First-principles data

Task: estimate the r2SCAN result for Mg5Ga6 (space group Cmmm, no. 65).
Answer: shear modulus 25.1 GPa, Young's modulus 65.1 GPa, Poisson ratio 0.30, density 4.14 g/cm³, hydrostatic bulk modulus 48.6 GPa and universal anisotropy index 2.6

Q: What does r²SCAN+U+rVV10 give for Cs2AgCuBr4Cl2 (space group I4/mmm, no. 139)?
A: The permittivity at 633 nm (ε1) is 1.6 and the permittivity at 633 nm (ε2) is 2.6.

Task: estimate the r²SCAN+rVV10 result for Cs2MnTe2 (space group Ibam, no. 72).
Answer: mean Bader basin volume (Cs) 42.2 Å³, mean Bader basin volume (Mn) 16.0 Å³ and mean Bader basin volume (Te) 55.1 Å³

Q: What does r²SCAN+rVV10 give for Y2Cu3As4 (space group P4/nmm, no. 129)?
A: The volume is 17.7 Å³ per atom.

Task: estimate the r²SCAN+rVV10 result for K3CeNp2Se6 (space group C2/m, no. 12).
Answer: energy above hull 0.0 meV/atom, cohesive energy 4.65 eV/atom and density 5.45 g/cm³

Task: estimate the r²SCAN + SOC result for Mo2MnB2 (space group Immm).
Answer: orbital moments (spins along a, Mo) -0.004 μB, orbital moments (spins along a, Mn) 0.038 μB, orbital moments (spins along c, Mo) -0.001 μB and orbital moments (spins along c, Mn) 0.029 μB

Task: estimate the r2SCAN result for SrPtP (space group Pmc2_1, no. 26).
Answer: states at Fermi level with spin-orbit coupling 0.01 per eV per atom

Q: What does r²SCAN+rVV10 give for InSe3 (space group P1, no. 1)?
A: The shear modulus is 11.3 GPa, the Young's modulus is 29.0 GPa, the Poisson ratio is 0.28, the density is 5.08 g/cm³, the hydrostatic bulk modulus is 20.8 GPa and the universal anisotropy index is 2.8.

Task: estimate the r²SCAN+rVV10 result for manganese replacing nickel (site 1 of 3) in Fe4PtNi3 (space group P4/mmm, no. 123) (1 in 12).
Answer: substitution energy 0.64 eV

Task: estimate the r2SCAN result for Mg2ZnGa (space group P4/mmm).
Answer: quadrupole coupling size (Zn) 1.78 MHz, highest NQR line (Zn) 0.535 MHz, field gradient Vzz (Ga) -1.11 ×10²¹ V/m², field gradient's asymmetry (Ga) 0.00, quadrupole coupling size (Ga) 4.61 MHz and highest NQR line (Ga) 2.30 MHz

Task: estimate the HSE06 result for HfV2O6 (space group Cm, no. 8).
Answer: theoretical least direct gap 2.81 eV and theoretical band gap with spin-orbit coupling 2.76 eV

Task: estimate the r²SCAN + SOC result for holes in the valence band of Mg6Ge2Si (space group Immm, no. 71) (remark: The undoped crystal's own electrons and holes change the coefficient by 10 μV/K or more up to 10¹⁹ per cm³ at 600 K and up to 10²⁰ at 900 K, and the second set's often at heavier doping and lower temperature too. Those values, of which some even have their sign reversed, hang on the gap, and on giving electrons and holes the same relaxation time. r2SCAN usually makes a gap too narrow. HSE06 gives these bands a gap of 0.47 eV).
Answer: highest power factor over relaxation time (300 K) 17 ×10¹⁰ W/(m K² s), highest power factor over relaxation time (600 K) 50 ×10¹⁰ W/(m K² s) and highest power factor over relaxation time (900 K) 89 ×10¹⁰ W/(m K² s)

Task: estimate the r²SCAN+rVV10 result for Ba2ZnTe2F2 (space group P-4m2, no. 115).
Answer: elastic constant (C11) 92.8 GPa, elastic constant (C12) 24.2 GPa, elastic constant (C13) 37.3 GPa, elastic constant (C33) 50.1 GPa, elastic constant (C44) 33.2 GPa and elastic constant (C66) 24.3 GPa

Task: estimate the r2SCAN result for calcium pyrotantalate (space group Fd-3m, no. 227).
Answer: volume 12.9 Å³ per atom
In experiments on it, the volume is 12.67 Å³/atom (diffraction).

Q: What does PBEsol+DMFT give for an atomically thin sheet of TiMnSe4 (space group C2/m, no. 12) (2 layers)?
A: The largest lasting moment of a d shell in the paramagnet is 3.112 μB and the largest instantaneous moment of a d shell is 3.352 μB.

Q: What does r2SCAN give for Mn3Co3Ga2 (space group Pmmm, no. 47)?
A: The density is 7.82 g/cm³, the energy above competing phases is 41 meV/atom, the cohesive energy is 3.90 eV/atom and the states at Fermi level is 0.53 per eV per atom.